Simulation summary

TaMnSe5 in P21/m, +0.75% uniaxial strain along [010] by r²SCAN+rVV10 (remark: not the ground state) → net moment 0.55 μB/atom
ordered Hg0.25Zn0.75S0.75Se0.25 in R3m, no. 160 by PET-OMat-S+D3(BJ) (machine-learned potential) → lowest optical phonon at the zone centre (negative if imaginary) 42.26 cm⁻¹, mean lattice thermal conductivity at 300 K 3.440 W/(m K), lattice thermal conductivity across the c axis at 300 K 3.383 W/(m K), lattice thermal conductivity along the c axis at 300 K 3.555 W/(m K), mean lattice thermal conductivity at 300 K with a single isotope of each element 3.545 W/(m K)
Y2ZnAl6 in C2/m, no. 12 by PBEsol (remark: doubtful: it relaxed to a cell whose proportions differ from the given one's by over 8%) → elastic Debye temperature 447.7 K
La2MgNi3Sn4 in P-4m2, no. 115 by r2SCAN → field gradient Vzz (La) 5.88 ×10²¹ V/m², field gradient's asymmetry (La) 0.10, quadrupole coupling size (La) 29.3 MHz, highest NQR line (La) 6.27 MHz, field gradient Vzz (Mg) -0.61 ×10²¹ V/m², field gradient's asymmetry (Mg) 0.00
Ti3Se4(10-10) deposited on ScAl3N4(010) [wurtzite (11-20)] by r²SCAN+rVV10 → shortest distance across 1.91 Å, interface dipole 0.952 eV
Sc2SeTe2 in R-3m by rVV10 → lowest optical phonon at the zone centre (negative if imaginary) 51.28 cm⁻¹
manganese aluminum(110) in Pm-3m, no. 221, slab thickness = 6.2 Å by HSE06 → net moment 1.92 μB/atom
SrNiIn in Pnma, no. 62, lattice parameters set to SrPtIn values by HSE06 → calculated band gap 0.00 eV
ScAuSi in P63mc, no. 186 by r2SCAN → states at the Fermi level per eV per atom of its element (Sc 3d) 0.33, states at the Fermi level per eV per atom of its element (Au 5d) 0.029, states at the Fermi level per eV per atom of its element (Si 3p) 0.041
MgRh6Zn5 in Immm by r2SCAN → volume 13.5 Å³/atom
BaCaPuO6 in P-31c, no. 163 by r2SCAN → net moment 0.00 μB/atom
Sc5HfAg4 in P4/mmm, no. 123 by r2SCAN → bulk modulus 86 GPa
Ba6Zn6HfS14 in I4/mcm by r2SCAN → energy above hull 3 meV/atom, cohesive energy 4.29 eV/atom, density 4.62 g/cm³, formation energy with spin-orbit coupling -1.743 eV/atom
B1 dysprosium arsenide by MS2 → volume 23.8 Å³/atom; vs expt.: volume 24.14 Å³/atom (diffraction)
CFTSe(101) in I-42m, no. 121, outermost layer a half layer of Sn, subsurface Se by r2SCAN → outer atoms move out from slab middle (Sn) -0.82 Å
Ag3AuSe2 in R32 by PBEsol (remark: without LO-TO splitting) → top optical phonon 200 cm-1
half-Heusler TiIrAs, p-type conduction by HSE06 + spin-orbit coupling → highest power factor over relaxation time (with a coefficient of at least 100 microvolt per K, 300 K) 8.3 ×10¹⁰ W/(m K² s)
Ca3SbO6 in R-3, no. 148 by r2SCAN → states at the Fermi level per eV per atom of its element (Ca 3d) 0.077, states at the Fermi level per eV per atom of its element (Sb 5s) 0.001, states at the Fermi level per eV per atom of its element (Sb 5p) 0.004, states at the Fermi level per eV per atom of its element (O 2p) 1.08
Hf4Zn3Ga in Pmmm, no. 47 by r2SCAN → nearest neighbours (Hf–Zn) 2.84 Å, nearest neighbours (Hf–Ga) 2.87 Å
I3F in Cmc21, no. 36 by HSE06+D3 (remark: doubtful) → mean electron mass 0.50 m_e
TiPd2Au4 in C2/m, no. 12 by r2SCAN → lattice constant a 9.180 Å, lattice constant b 3.924 Å, lattice constant c 6.427 Å, density 15.18 g/cm³, mean distance to the nearest neighbour 2.781 Å, β of the conventional cell 97.58 °
ordered ZrCu2Si1.5Ge0.5 in Amm2, no. 38 by r2SCAN → mean distance from Ge to its 5 nearest neighbours 2.387 Å
V2CrMn in F-43m, no. 216 by r2SCAN → interband ε2 (0.5 eV) 40, interband ε2 (0.75 eV) 35, interband ε2 (1 eV) 21, interband ε2 (1.25 eV) 27, interband ε2 (1.5 eV) 30, interband ε2 (2 eV) 27
PdPt3 in Cmmm, no. 65 by r2SCAN → permittivity at 633 nm (ε1) -25, permittivity at 633 nm (ε2) 21
Ca6ZnGa5 in Cmmm by r2SCAN → colour CIELAB (L*) 83, colour CIELAB (a*) 4, colour CIELAB (b*) 8, colour CIELAB (C*) 9
KCrTeSe in F-43m, no. 216 by r²SCAN+rVV10 → bulk modulus 46 GPa
Bi2O2(SO4) in C2/c, no. 15, chlorine-on-oxygen substitution, 8f site at (0.25, 0.47, 0.62) by r²SCAN with HSE06 band edges → unpaired electrons (charge +1) 0.00, unpaired electrons (charge 0) 1, unpaired electrons (charge -1) 0.00
SrIrIn4 in Cmcm, no. 63 by r2SCAN → resistivity times mean free path along worst axis 24.3 ×10⁻¹⁶ Ω m²
CsFeF3 in C2/c, no. 15 by r²SCAN+U shifted to the HSE06 gap → refractive index at long wavelengths 1.59, electronic permittivity 2.51, refractive index at 589 nm 1.60, birefringence at long wavelengths 0.005, birefringence at 589 nm 0.005, Abbe number 67
BaTa6O16 in Amm2, no. 38, electron carriers by r²SCAN + spin-orbit coupling → Seebeck coefficient at 900 K (doping 1e+18 per cm³) -694 μV/K, Seebeck coefficient at 900 K (doping 1e+19 per cm³) -496 μV/K, Seebeck coefficient at 900 K (doping 1e+20 per cm³) -300 μV/K, Seebeck coefficient at 900 K (doping 1e+21 per cm³) -120 μV/K
Y3Pd4Ge4 in Immm, no. 71 by r2SCAN → field gradient Vzz (Pd) -4.19 ×10²¹ V/m², field gradient's asymmetry (Pd) 0.23, quadrupole coupling size (Pd) 66.8 MHz, highest NQR line (Pd) 19.8 MHz
CaPtGe2 in Cmcm, no. 63 by r2SCAN → volume 19.7 Å³/atom